{"formula": "NaTcO(AsO4)", "sg": "C2/c", "xc": "hybrid DFT (HSE06)", "theoretical bandgap energy [eV]": 2.6}
{"formula": "C₁₄H₈AuFeN₇", "sg": "C2/m", "xc": "r2SCAN+rVV10", "density of states effective mass for electrons [m₀]": 8.2, "N_C (300 K) [cm⁻³]": 5.9e+20, "energy separation between the two lowest conduction bands [eV]": 0.02, "m_h* [m₀]": 3.5, "hole DOS mass m_dh [m₀]": 3.1, "effective density of states for holes at room temperature [cm⁻³]": 1.4e+20}
{"formula": "Sc1 Zr7", "sg": "Immm", "case": "(100) slab, film 7.8 angstroms in thickness", "xc": "HISS", "DOS within ~0.2 eV of E_F [states/eV per atom]": 0.795}
{"formula": "Cd1 In4 P4 S1", "sg": "R3m", "xc": "r2SCAN+rVV10", "percent expansion of the a axis for 1% volume expansion": 0.33, "Δc/c (%) per 1% ΔV/V": 0.33}
{"formula": "Sc3 Se6 Y1", "sg": "P2₁/m", "case": "Zr substitutional on Sc (ZrSc), 2e site (0.71, 0.25, 0.98)", "xc": "hybrid DFT (HSE06)", "(1+/0) level relative to the valence band maximum [eV]": 1.14, "(1+/0) level's depth below the conduction band minimum [eV]": 0.03}
{"formula": "Al2 Ga1 In1 N4", "sg": "I4̄2m", "case": "(001) in-plane biaxial strain of -1.2%", "xc": "DFT (PBEsol)", "atomic volume [Å³ per atom]": 12}
{"formula": "O12 Sc6 Se1", "sg": "R3̄", "xc": "DFT (r2SCAN)", "average atomic basin volume of scandium from Bader analysis [Å³]": 8.4, "average atomic basin volume of selenium from Bader analysis [Å³]": 6.4, "average atomic basin volume of oxygen from Bader analysis [Å³]": 12.6}
{"formula": "Co3Al2Si3", "sg": "P-1", "case": "(001) surface, ending in half a plane of Si over Co and Si", "xc": "DFT (r2SCAN)", "vacuum work function [eV]": 4.7}
{"formula": "ordered Ta₀.₇₅Nb₀.₂₅", "sg": "Cmcm", "xc": "DFT (r2SCAN)", "remark": "metallic, and in good metals electrons carry most of the heat", "κ_e (Wiedemann–Franz, 300 K) [W/(m K)]": 35, "ratio of bulk modulus to shear modulus": 3.36, "speed of longitudinal sound waves [km s⁻¹]": 4.32, "transverse sound velocity [km s⁻¹]": 2.00, "mean sound velocity v_m [km s⁻¹]": 2.25, "θ_D [K]": 255, "glass limit of κ_lat [W/(m K)]": 0.67, "measured": "Ta0.75Nb0.25 (alloy, Im-3m): Debye temperature 260 K"}
{"formula": "K1 S1 Tl1", "sg": "P2₁/m", "case": "(100) slab", "xc": "r2SCAN+rVV10", "surface energy γ [J/m2]": 0.3}
{"formula": "Sn₂O(SO₄) (tin(II) oxysulfate)", "sg": "P4̄2₁c", "case": "Sb substitutional on Sn (SbSn), Wyckoff position 8e (0.01, 0.16, 0.13), at the chemical potential limit most favorable to the defect", "xc": "r2SCAN with HSE06 band edges", "remark": "further charges may be stable", "formation energy (charge +1, Fermi level at VBM) [eV]": -2.06, "formation energy (charge -1, Fermi level at VBM) [eV]": 4.08}
{"formula": "C8H15N3O2S", "sg": "P-1", "xc": "r2SCAN+rVV10", "electron effective mass along a direction 8° from [001] [m₀]": 1.8, "electron effective mass along an axis tilted 11 degrees from [11̄0] [m₀]": 8.0, "CB effective mass m_e* at 20° from the a* direction [m₀]": 30}
{"formula": "Pd6 Ta1 Te1", "sg": "P4/mmm", "case": "neutral Pd vacancy (VPd) (next to 8 Pd, 2 Ta and 2 Te), supercell of 32 atoms", "xc": "r2SCAN-L", "DOS within ~0.4 eV of E_F [states/eV per atom]": 0.507}
{"formula": "C10H11CdNO8", "sg": "P-1", "xc": "r2SCAN+rVV10", "number of electrons in occupied 2p states per C atom": 2.5, "occupied C 2p band centre relative to the VBM [eV]": -5.33, "number of electrons in occupied 2p states per O atom": 4.8, "occupied O 2p band centre relative to the VBM [eV]": -4.04}
{"formula": "OI-hafnium oxide", "case": "applied [001]–[010] shear of +1.5%", "xc": "M11", "theoretical smallest direct gap [eV]": 11.98, "measured": "unstrained HfO2 (monoclinic, P21/c): smallest direct gap 5.61 eV (powder, 300 K, diffuse reflectance)"}
{"formula": "double perovskite barium dysprosium niobate", "case": "conduction electrons", "xc": "hybrid DFT (HSE06)", "Seebeck coefficient (1e+18 cm⁻³ doping, 600 K) [μV K⁻¹]": -729, "Seebeck coefficient (1e+19 cm⁻³ doping, 600 K) [μV K⁻¹]": -530, "Seebeck coefficient (1e+20 cm⁻³ doping, 600 K) [μV K⁻¹]": -333, "Seebeck coefficient (1e+21 cm⁻³ doping, 600 K) [μV K⁻¹]": -140}
{"formula": "CoNiPd2", "sg": "P4/mmm", "xc": "DFT (r2SCAN)", "ρλ product along the least favorable axis [×10⁻¹⁶ Ω m²]": 7.27, "spin polarisation of the current [%]": 34}
{"formula": "ThSn", "sg": "Fm-3m", "xc": "DFT (r2SCAN)", "atomic volume [Å³ per atom]": 33}
{"formula": "Sr4CuFe3O12", "sg": "Im-3m", "xc": "r2SCAN+U", "minimum Fe–O interatomic distance [Å]": 1.86, "minimum Cu–O interatomic distance [Å]": 1.99, "minimum Sr–O interatomic distance [Å]": 2.72}
{"formula": "MnAlCrO4", "sg": "Imma", "xc": "r2SCAN+U", "E above hull [meV/atom]": 0.0, "crystallographic density D_x [g cm⁻³]": 4.56}
{"formula": "Cu4 Mg2 Ni1 Zn1", "sg": "P4/mmm", "xc": "DFT (r2SCAN)", "average atomic basin volume of magnesium from Bader analysis [Å³]": 5.2, "average atomic basin volume of nickel from Bader analysis [Å³]": 15.1, "average atomic basin volume of copper from Bader analysis [Å³]": 15.8, "average atomic basin volume of zinc from Bader analysis [Å³]": 15.6}
{"formula": "Ba3 In1 Pt2", "sg": "P2₁/c", "xc": "DFT (r2SCAN)", "N(E_F) including spin-orbit coupling [per eV per atom]": 0.54}
{"formula": "NaAc2WO6", "sg": "R-3", "xc": "r2SCAN+U shifted to the HSE06 gap", "n(0)": 2.17, "optical dielectric constant": 4.69, "real part of the complex refractive index at 589 nm": 1.98, "long-wavelength birefringence": 0.018, "birefringence at a wavelength of 589 nm": 0.064, "threshold energy for direct absorption of 1 per micrometer [eV]": 1.83}
{"formula": "K2BaPuO6", "sg": "P21/c", "xc": "DFT (r2SCAN)", "on-site magnetic moment m_Pu [μ_B]": 0.07}
{"formula": "LaCoSn2", "sg": "P4/nmm", "xc": "r2SCAN+rVV10", "formation enthalpy [eV/atom]": -0.4}
{"formula": "Al2 B1 C1 Hf4", "sg": "P3̄m1", "xc": "optB86b-vdW", "DOS within ~0.2 eV of E_F [states/eV per atom]": 0.489}
{"formula": "Ag3 Al2 Ba1", "sg": "Cmcm", "case": "(110) slab, outermost layer a half-occupied layer of Ag, subsurface Ag and, on the other side, outermost layer a half-occupied layer of Ag, subsurface Ba", "xc": "DFT (r2SCAN)", "average surface energy of the two slab faces [J/m2]": 0.81, "average of the principal surface stresses (mean of both faces, tension positive) [N/m]": 0.4}
{"formula": "Cs3 F1 O4 Te1", "sg": "P4̄3m", "xc": "r2SCAN + spin-orbit coupling", "SOC-corrected r2SCAN band gap [eV]": 3.81}
{"formula": "kesterite CZTSe", "sg": "I4̄", "xc": "Boltzmann equation in r2SCAN", "remark": "without scattering by electrons", "highest-to-lowest directional ratio of lattice thermal conductivity κ_l at room temperature obtained by solving the BTE with r2SCAN force constants": 1.05, "lattice thermal conductivity along the least conductive direction at room temperature (BTE, r2SCAN) [W/(m K)]": 7.14, "average κ_L at room temperature (BTE, r2SCAN) [W/(m K)]": 7.25, "r2SCAN orientationally averaged lattice thermal conductivity κ_lat for 20 nm grains at room temperature [W/(m K)]": 1.56, "measured": "thermal conductivity 3.2 W/(m K)"}
{"formula": "F5 Na2 V1", "sg": "C2/c", "xc": "r2SCAN+U", "Néel temperature T_N [K]": 0.70, "magnetic ordering temperature in the mean-field approximation [K]": 2.5, "Curie–Weiss θ [K]": -2.1}
{"formula": "H1 I3 Li1", "sg": "P1̄", "xc": "hybrid DFT (HSE06)", "theoretical bandgap energy [eV]": 2.5}
{"formula": "Bi1 Mn1 O4", "case": "(110)-cut slab, thickness: approx. 8 Å, indexing: ordered cell", "xc": "DFT (LDA)", "largest local spin magnetic moment μ_spin [μ_B]": 2.520}